Na2CuNiO4 [P2/m] by r2SCAN+U => calculated band gap 0.4 eV
barium selenide [Fm-3m], fixed BaS cell by PBE+SOC => calculated band gap 1.6 eV [expt.: unstrained BaSe (Fm-3m): band gap 3.6 eV]
cubic antiperovskite Ca3NSb, biaxial ε∥ = -1%, (111) plane by PBE+D4 => calculated band gap 0.3 eV
BaBiTeS2 [Pm] by HSE06 => calculated band gap 0.6 eV
NbO [Pm-3m], at 1.5 GPa by LDA => calculated band gap 0.0 eV [expt.: NbO (NaCl type, Pm-3m) at ambient pressure: band gap 0 eV (a metal, no gap)]
HfNH [R-3m] by HSE06 => calculated band gap 2.2 eV
NbOBr2 [C2] by HSE06 => calculated band gap 1.7 eV
Hg3Ta2F12 [C2/m] by HSE06 => calculated band gap 3.9 eV
wurtzite zinc selenide by B3LYP => calculated band gap 2.8 eV [expt.: band gap 2.83 eV (wurtzite, 300 K, direct)]
AgAuTe2Se2 [P2/c] by HSE06 => calculated band gap 0.0 eV
Y2Mn2Co15 [R-3m] by r2SCAN => calculated band gap 0.0 eV
SnHfO4 [I4_1md], (110) face, 9.7 Å thick by LDA => calculated band gap 2.3 eV
chalcopyrite cadmium silicon arsenide [I-42d] by HSE06 => calculated band gap 1.5 eV [expt.: band gap 1.6 eV (chalcopyrite, 298 K)]
cobalt aluminide [R-3m] by RPBE => calculated band gap 0.0 eV [expt.: CoAl (Pm-3m): band gap 0 eV (metallic, no gap)]
Na2PdO2 [Immm] by HSE06 => calculated band gap 3.1 eV
Mg2GeSiN4 [I-4], pressure: 2.5 GPa by PBE => calculated band gap 3.4 eV